Simulation summary

Within optB86b-vdW, MnNi in P4/mmm is found to have a volume of 11.4 Å³ per atom. In experiments on it, the volume is 11.89 Å³/atom (diffraction). Within r²SCAN, Y4PtGe8 in Pmm2 is found to have a volume of 20.9 Å³ per atom. Within r²SCAN, Sr3N2 in R-3c is found to have a bulk modulus of 58 GPa. A neutral missing rhodium atom (VRh) (10-fold site) in Rh5Sn7 in I4mm (36-atom host supercell, Sn-rich regime) was studied in rev-vdW-DF2 (remark: doubtful: it includes the strain energy of another functional's geometry), where its defect formation energy equals 0.34 eV. LiNi2P3O10 in P21/m was studied in HSE06, where its calculated least direct gap equals 5.68 eV. Within r²SCAN, In7Sn2 in P-31m is found to have an electrons per atom (filled shells, Sn 5p) of 2.3 and a band centre from the Fermi level (filled shells, Sn 5p) of -3.17 eV. Mg2SnGeN4 in Pc was studied in r²SCAN, where its mean electronic relative permittivity equals 5.053 and its long-wavelength refractive index (mean over directions) equals 2.248. Ba2LaPt in P4/nmm was studied in r²SCAN, where its electrons per atom (filled shells, Pt 5d) equals 9.0 and its band centre from the Fermi level (filled shells, Pt 5d) equals -3.60 eV.